Calculated properties

Calculations on AuBi3S5 [C2/m] with DFT-HSE06 yield a computed band gap of 0.45 eV.

Calculations on RbK2NaBr4 [P2/m] (-1.5% biaxial strain in the (001) plane) with optPBE-vdW yield a computed band gap of 4.11 eV.

Calculations on Al3Ga2As4Sb [R3m] with DFT-HSE06 yield a computed band gap of 1.02 eV.

With DFT-HSE06, we obtain for YTlO3 [R-3] a computed band gap of 2.92 eV.

With DFT-HSE06, we obtain for zinc-blende ZnS [F-43m] a computed band gap of 3.38 eV. Experiment gives it a band gap of 3.66 eV (zincblende, 300 K).

Calculations on FeZn3Ca4Si8O24 [P1] with DFT-HSE06 yield a computed band gap of 3.49 eV.

Calculations on SiI3At [Pmn21] with DSH yield a computed band gap of 4.43 eV.

With DFT-HSE06, we obtain for Ca6Si3O11(OH)2 [P-1] a computed band gap of 6.35 eV.

With HISS, we obtain for Mo5V [Cmmm] a computed band gap of 0.00 eV.

Calculations on InKCs2Br2Cl2 [P2/m] with DFT-HSE06 yield a computed band gap of 4.02 eV.

With DFT-PBEsol, we obtain for Al4V4Nb3Ta [Pmm2] (biaxially strained by +0.5% in the (001) plane) a computed band gap of 0.00 eV.

Calculations on ZnRbSb [P-6m2] (in the RbZnAs lattice) with SCAN yield a computed band gap of 0.39 eV.

With DFT-r2SCAN, we obtain for Nb2BaO6 [P4/m] a computed band gap of 2.31 eV. Measurements on Nb2BaO6 (C2221) find a band gap of 3.77 eV (powder, diffuse reflectance).

Calculations on ordered AlP0.4As0.6 [I-4m2] with DFT-HSE06 yield a computed band gap of 2.14 eV.

Calculations on Mn2KCs3Br9 [P-3m1] with DFT-HSE06 yield a computed band gap of 0.00 eV.

Calculations on In2Sn2S5 [C2/m] with r2SCAN+rVV10 yield a computed band gap of 0.47 eV.

Calculations on PtLa2Ge [Amm2] with DFT-HSE06 yield a computed band gap of 0.00 eV.

Calculations on NbSSe [P3m1] with HSE06+D3(BJ) yield a computed band gap of 0.00 eV.

With r2SCAN0, we obtain for RhCuTe4 [P2/m] a computed band gap of 0.00 eV.

With r2SCAN+U+rVV10, we obtain for TiInK2Cl6 [P-1] a computed band gap of 1.67 eV.

With DFT-HSE06, we obtain for GaMnLa3Se7 [P63] a computed band gap of 2.63 eV.

Calculations on ThAg2Ba2Se5 [C2/m] with DFT-HSE06 yield a computed band gap of 1.70 eV.

With PBEsol+D3(BJ), we obtain for AlCsTe2 [C2/c] a computed band gap of 1.92 eV.

With DFT-HSE06, we obtain for Eu2OI2 [Ibam] a computed band gap of 1.60 eV.